Measured properties

## YSe (Fm-3m, Z = 4, diffraction)
Experimental results
unit cell volume: 190.1 Å³

## USi2Pt2 (P4/nmm, Z = 2, diffraction)
Experimental results
unit cell volume: 170.7 Å³

## Fe4N (γ', Pm-3m, 5 atoms per cell, N-rich limit, 5.71 mass% N)
Experimental results
unit cell volume: 54.44 Å³

## NbCr2 (MgCu2 type, Fd-3m, 24 atoms per cell)
Experimental results
unit cell volume: 335.7 Å³

## K2PaF7 (C2/c, Z = 4, 100 K, diffraction)
Experimental results
unit cell volume: 606.1 Å³

## C8H9Cl2NO4 (P-1, Z = 2, 303 K, diffraction)
Experimental results
unit cell volume: 526.2 Å³

## NbB2 (C32, P6/mmm, Z = 1)
Experimental results
unit cell volume: 27.37 Å³

## K3SiF7 (K3SiF7 type, P4/mbm, Z = 2)
Experimental results
unit cell volume: 333.3 Å³